* As1 Li1 Np1 O6 [#2]: DFT (r2SCAN) calculated Eg 1.3 eV
* Be2 Br8 Cs1 Y1 [#148]: hybrid DFT (HSE06) calculated Eg 4.4 eV
* Cs1 Li1 O8 Os2 [#12]: hybrid DFT (HSE06) calculated Eg 1.8 eV
* Ge2 Si1 [#141]: GLLB-SC calculated Eg 0.8 eV
* Ba6 Co5 O24 Si6 Zn1 [#1]: hybrid DFT (HSE06) calculated Eg 4.4 eV
* RhHg2 [P4/mmm]: r²SCAN+rVV10 calculated Eg 0.0 eV
* CsYZnSe3 [Cmcm]: B3LYP calculated Eg 3.4 eV [experiment: band gap 2.41 eV ((010) face, optical)]
* forsterite (magnesium orthosilicate): BLYP calculated Eg 4.7 eV [experiment: band gap 7.8 eV (forsterite)]
* Ga1 O3 Si1 [#162]: r²SCAN0 calculated Eg 6.4 eV
* europium disilicide (EuSi₂) [#191]: DFT (r2SCAN) calculated Eg 0.0 eV
* LaMo6Te8 [R-3]: r²SCAN+rVV10 calculated Eg 0.0 eV
* Ta2CSe2 [P-3m1]: r²SCAN+D4 calculated Eg 0.0 eV
* B2 Ba2 Mn1 O6 [#12], spins alternating (001) planes: hybrid DFT (HSE06) calculated Eg 4.9 eV
* As2 Ba1 Sb1 [#12]: r²SCAN+rVV10 calculated Eg 0.0 eV
* Hg1 P1 Sb1 [#8]: HSE06+D3(BJ) calculated Eg 0.0 eV
* Nb2 P2 Rb2 S11 [#11]: r²SCAN+rVV10 calculated Eg 1.4 eV